## La₃YO [Pm-3m], at p = 0.5 GPa
PBEsol results
lattice constant a: 5.079 Å
ρ: 6.611 g/cm^3
⟨dNN⟩: 2.750 Å

## CO₂ [P4₂/mnm]
HSE06+D3 results
remark: doubtful: two programs disagree under rVV10
lattice constant a: 4.347 Å

## BaTiN₂ [I-42d], at p = 10 GPa
r²SCAN results
lattice constant a: 5.712 Å
cell parameter along the c axis: 7.655 Å
ρ: 5.670 g/cm^3
⟨dNN⟩: 2.091 Å
min. Ti–1NN distance: 1.892 Å
distance from titanium to the furthest atom in its first coordination sphere: 1.892 Å

## Ba₂TbNbO₆ [I4/m]
PBE+D3 results
lattice constant a: 5.965 Å
cell parameter along the c axis: 8.534 Å
experimental value: a = 5.984, c = 8.482 Å (diffraction)

## SnSe₂, 2D slab
r²SCAN results
lattice constant a: 3.836 Å
⟨dNN⟩: 2.717 Å
thickness d from the bottommost to the topmost atom: 3.149 Å
average distance from Se to its 3 nearest neighbors: 2.717 Å

## ordered Ta₀.₂Nb₀.₈N [P-6m2]
PBEsol results
lattice constant a: 2.933 Å
cell parameter along the c axis: 14.30 Å
ρ: 9.705 g/cm^3
⟨dNN⟩: 2.214 Å

## RhPd₄Zn₅ [P4/mmm], Cd dopant on a Zn site (Cd(Zn)) (site 1 of 3), 1 in every 20 substituted
r²SCAN results
lattice constant a: 3.059 Å
cell parameter along the c axis: 14.89 Å
⟨dNN⟩ (dopant site, 8-fold coordination): 2.707 Å
volume change per atom: 1.165 %

## MgSc₂TaN₄ [P2/m], Mo dopant on a Ta site (Mo(Ta)), 1 in every 4 substituted
r²SCAN results
lattice constant a: 5.385 Å
lattice parameter b: 3.115 Å
cell parameter along the c axis: 5.413 Å
⟨dNN⟩ (dopant site, 6-fold coordination): 2.200 Å
volume change per atom: -0.421 %

## InGa₄P₂As₃ [Imm2], (001) in-plane biaxial strain of -4.5%
HSE06 results
lattice constant a: 3.823 Å
lattice parameter b: 3.832 Å
cell parameter along the c axis: 29.53 Å
ρ: 5.223 g/cm^3
⟨dNN⟩: 2.395 Å
min. Ga–1NN distance: 2.347 Å

## Mg2CdZn3S6 [P3m1]
r²SCAN results
lattice constant a: 3.924 Å
cell parameter along the c axis: 19.37 Å
ρ: 3.532 g/cm^3
⟨dNN⟩: 2.384 Å

## Co₃GaAl₂Zn [C2/m]
r²SCAN results
remark: doubtful
lattice constant a: 5.766 Å
lattice parameter b: 7.890 Å
cell parameter along the c axis: 4.865 Å
ρ: 6.771 g/cm^3
⟨dNN⟩: 2.434 Å
average distance from Zn to its 6 nearest neighbors: 2.446 Å

## La3Pt2CuIn3 [P-62m]
r²SCAN results
lattice constant a: 7.738 Å
cell parameter along the c axis: 4.128 Å
ρ: 9.422 g/cm^3
⟨dNN⟩: 2.935 Å
shortest interatomic contact: 2.768 Å

## Sr₂CaGa₂As₄ [C2/m]
r²SCAN results
lattice constant a: 15.67 Å
lattice parameter b: 4.114 Å
cell parameter along the c axis: 7.478 Å
ρ: 4.764 g/cm^3
⟨dNN⟩: 2.675 Å
β (conventional cell): 108.9 degrees

## ordered Sn₀.₄Ge₀.₂Si₀.₄ [P1]
r²SCAN results
lattice constant a: 4.197 Å
lattice parameter b: 5.951 Å
cell parameter along the c axis: 11.02 Å

## Ba₂Bi [I4/mmm], As dopant on a Bi site (As(Bi)), 1 in every 10 substituted
r²SCAN results
lattice constant a: 5.296 Å
cell parameter along the c axis: 19.14 Å
⟨dNN⟩ (dopant site, 9-fold coordination): 3.647 Å
volume change per atom: -1.618 %

## Zr2PdCu3In2 [P-4m2]
r²SCAN results
lattice constant a: 4.555 Å
cell parameter along the c axis: 6.439 Å